DFT results

MnPtCoGe (space group F-43m) by RPA@PBEsol (remark: doubtful: it includes the strain energy of another functional's geometry) → formation energy -0.28 eV/atom
Ca3ZrSi2O9 (space group P21/c) by DFT (r2SCAN) → volume 13.0 Å³/atom [experiment: volume 13.05 Å³/atom (diffraction)]
Sc2HfCo3 (space group P4/mmm) by DFT (r2SCAN) → resistivity times mean free path along worst axis 15.3 ×10⁻¹⁶ Ω m², spin polarisation of current 61 %
La2Cl5 (space group P21/m), at 600 K by r2SCAN+rVV10 → median free path (heat carriers) 14 nm, median speed (heat carriers) 2.0 km/s, median lifetime (heat carriers) 5.6 ps
tetragonal Zr₄PtGa (space group I422) by BLYP → density of states within about 0.2 eV of the Fermi level 1.056 states/eV per atom
MgS₀.₆₂₅Se₀.₁₂₅Te₀.₂₅/ZnₓCd₁₋ₓS (x = 0.5625) heterostructure on GaAs(001) by HSE06 + spin-orbit coupling → electron barrier from the first layer into the second -0.888 eV, hole barrier from the first layer into the second 0.705 eV, calculated first layer's gap 2.78 eV, calculated second layer's gap 2.60 eV
2H-YCuO2 (space group P63/mmc), Zn substituting for Cu, 1 in 8 by DFT (PBEsol) → calculated widest gap near the Fermi level 1.958 eV, calculated gap between filled and empty levels 0.000 eV [experiment: undoped YCuO2 (phase not stated): optical gap 3.5 eV]
monoclinic Ca₅Si₂N₆ (space group C2/m), Ca monovacancy (V_Ca), Wyck. 4h, x/a = 0, y/b = 0.24, z/c = 0.5 by r2SCAN with HSE06 band edges → zero phonon line (electron capture at charge -1) 2.83 eV, relaxation energy (electron capture at charge -1) 0.70 eV, mean phonon energy (electron capture at charge -1) 65 meV, lower bound on the Huang Rhys factor (electron capture at charge -1) 10.7, classical barrier to nonradiative capture (electron capture at charge -1) 1.63 eV, emission peak if radiative (electron capture at charge -1) 2.13 eV
NbV2Al (space group Fm-3m) by r2SCAN + spin-orbit coupling → orbital moments (spins along a, V) -0.027 μB
Na2Ca2F7 (space group P-4m2) by DFT (r2SCAN) → hole mass (in the ab plane) 26 m_e, hole mass (along c) 7.8 m_e
orthorhombic BiMoN₃ (space group Ama2), uniaxial strain ε = -2% along [100] by PBEsol+DMFT → largest lasting moment of a d shell in the paramagnet 0.019 μB, largest instantaneous moment of a d shell 1.645 μB
C2/c ZnSiO3(100) on P63/mmc InSe(0001) by r2SCAN+rVV10 → work of separation 0.48 J/m², shortest distance across 2.54 Å, interface dipole 0.86 eV
orthorhombic Rb₂KPdO₂ (space group Pnnm) by r2SCAN+rVV10 shifted to the HSE06 gap → refractive index at long wavelengths 1.94, electronic permittivity 3.77, refractive index at 589 nm 1.87, birefringence at long wavelengths 0.096, birefringence at 589 nm 0.219, onset of direct absorption at 1 per μm 1.90 eV
P2/c YTaO4(11-1) on Pmn21 Cu2MgSiS4(010) by r2SCAN+rVV10 with HSE06 band edges → valence offset (film less substrate) -3.23 eV, conduction offset (film less substrate) -0.70 eV
YB₁₂ in contact with 3C-SiC(110) by DFT (r2SCAN) → interface energy 2.19 J/m²
rhombohedral NaSr₃RhO₆ (space group R-3c) by DFT (r2SCAN) → rms displacement along one axis at 0 K (Na) 0.059 Å, rms displacement along one axis at 0 K (Sr) 0.039 Å, rms displacement along one axis at 0 K (Rh) 0.030 Å, rms displacement along one axis at 0 K (O) 0.058 Å
Ti4CuNi (space group P4/mmm), at 8 GPa by PBEsol+DMFT → largest lasting moment of a d shell in the paramagnet 0.091 μB, largest instantaneous moment of a d shell 1.672 μB, mass enhancement of the quasiparticles 1.201
rhombohedral Pd₃SbO₈ (space group R-3m) by DFT (r2SCAN) → volume 13.6 Å³/atom
Ca2Ni2GaC (space group Immm) by DFT (r2SCAN) → elastic constant (C44) 15.4 GPa, elastic constant (C55) 30.7 GPa, elastic constant (C66) 46.9 GPa
tetragonal CdGa₂O₄ (space group P-42m) by DFT (PBEsol) → lowest optical phonon at the zone centre (negative if imaginary) 85.39 cm⁻¹, mean electronic relative permittivity 4.021, mean lattice thermal conductivity at 300 K 11.95 W/(m K), lattice thermal conductivity across the c axis at 300 K 14.19 W/(m K), lattice thermal conductivity along the c axis at 300 K 7.472 W/(m K), mean lattice thermal conductivity at 300 K with a single isotope of each element 12.18 W/(m K)
hexagonal TiV₄AlC₂ (space group P-6m2) by DFT (PBEsol) → volume 11.9 Å³/atom
Mo2SeS3 (space group P-6m2) by r2SCAN and r2SCAN+rVV10 → largest Pockels coefficient 0.06 pm/V, largest n3r 3.52 pm/V, largest n3r over the permittivity along the field 0.23 pm/V
half-Heusler ScPdBi, mobile holes (h⁺) by r2SCAN + spin-orbit coupling (remark: The undoped crystal's own electrons and holes change the coefficient by 10 μV/K or more up to 10¹⁹ per cm³ at 300 K, up to 10²⁰ at 600 K and up to 10²⁰ at 900 K, and the second set's often at heavier doping and lower temperature too. Those values hang on the gap, and on giving electrons and holes the same relaxation time. HSE06 gives these bands a gap of 0.24 eV) → Seebeck coefficient at 900 K (doping 1e+18 per cm³) 8 μV/K, Seebeck coefficient at 900 K (doping 1e+19 per cm³) 22 μV/K, Seebeck coefficient at 900 K (doping 1e+20 per cm³) 115 μV/K, Seebeck coefficient at 900 K (doping 1e+21 per cm³) 78 μV/K
monoclinic ordered ZnTe₀.₅S₀.₅ (space group Cm), Te-on-Zn antisite (Te_Zn), Wyckoff site 2a, x = 0.23, y = 0, z = 0.75 by hybrid DFT (HSE06) → transition level above valence band (-1/-2) 1.65 eV, transition level below conduction band (-1/-2) 0.45 eV
monoclinic K₂SrMgCl₆ (space group P2₁/c) by r2SCAN+rVV10 shifted to the HSE06 gap → refractive index at long wavelengths 1.64, electronic permittivity 2.68, refractive index at 589 nm 1.66, birefringence at long wavelengths 0.002, birefringence at 589 nm 0.002, Abbe number 49
rhombohedral Sr₆CaZr(BO₃)₆ (space group R-3) by DFT (r2SCAN) → electron mass (in the ab plane) 11 m_e, electron mass (along c) 16 m_e
ZrGeO₄(001) [I4₁/a]/La₂O₂S(0001) [P-3m1] by r2SCAN+rVV10 → work of separation 0.88 J/m², shortest distance across 1.96 Å, interface dipole 1.10 eV
Pr11Ni4In9 (space group Cmmm), (110) surface, ending in half a plane of Pr over PrIn by DFT (r2SCAN) → surface energy 0.93 J/m2
Cu2InAlSe4 (space group I-4), Mg on Cu's site, site 2c at 0 0.5 0.25 by r2SCAN with HSE06 band edges → transition level above valence band (+1/0) 1.45 eV, transition level below conduction band (+1/0) 0.01 eV
tetragonal CuMnGaO₄ (space group P4₁22) by r2SCAN + spin-orbit coupling → orbital moments (spins along c, Cu) 0.026 μB, orbital moments (spins along c, Mn) -0.014 μB, orbital moments (spins along a, Cu) 0.028 μB, orbital moments (spins along a, Mn) -0.015 μB
perovskite YGaO3 (space group Pnma), O vacancy, site 8d at 0.2 0.55 0.7 by DD-RSH-CAM → transition level above valence band (+2/+1) 4.29 eV, transition level below conduction band (+2/+1) 2.71 eV, transition level above valence band (+1/0) 4.55 eV, transition level below conduction band (+1/0) 2.45 eV, transition level above valence band (0/-2) 6.29 eV, transition level below conduction band (0/-2) 0.71 eV
CsK2AgO2 (space group I4/mmm) by r2SCAN+rVV10 → mean Bader basin volume (Cs) 35.8 Å³, mean Bader basin volume (K) 19.4 Å³, mean Bader basin volume (Ag) 30.0 Å³, mean Bader basin volume (O) 17.2 Å³